First-principles data

| compound | space group | case | method | remark | computed bandgap [eV] | measured |
|---|---|---|---|---|---|---|
| Gd2MnNi2 | Immm | - | DFT-HSE06 | doubtful: it relaxed to a cell whose proportions differ from the given one's by over 8% | 0.0 | - |
| lithium ruthenate | C2/c | - | DFT-HSE06 | - | 1.7 | Li2RuO3 (monoclinic dimerized honeycomb (valence bond crystal), P21/m): band gap = 0.11 eV (single crystal, 300 K, infrared reflectance with Tauc-Lorentz fit) |
| Dy3NSe3 | Pnma | - | DFT-HSE06 | 4f levels left out | 1.9 | - |
| NaTl5I6 | C2/m | - | DFT-HSE06 | - | 2.9 | - |
| GaAl5P4N2 | Cm | - | DFT-PBEsol | - | 0.2 | - |
| TaMoIr2 | I-4m2 | on the lattice of TaFeIr2 | HSE12s | - | 0.0 | - |
| zirconium(IV) sulfide | R-3m | -3% biaxial strain in the (0001) plane | HSE06+D3(BJ) | - | 1.3 | unstrained ZrS2 (P-3m1): band gap = 1.82 eV |
| CsHF | C2/m | - | DD-RSH-CAM | - | 11.0 | - |
| trifluorosulfonium tetrafluoroborate | P213 | - | DFT-HSE06 | - | 8.1 | - |
| CuAuNb2S4 | P-3m1 | - | DFT-r2SCAN | - | 0.1 | - |
| CsPbI2Br | Cmc21 | - | DFT-r2SCAN | - | 2.8 | - |
| GeSi5 | P2/c | - | DFT-HSE06 | - | 1.1 | - |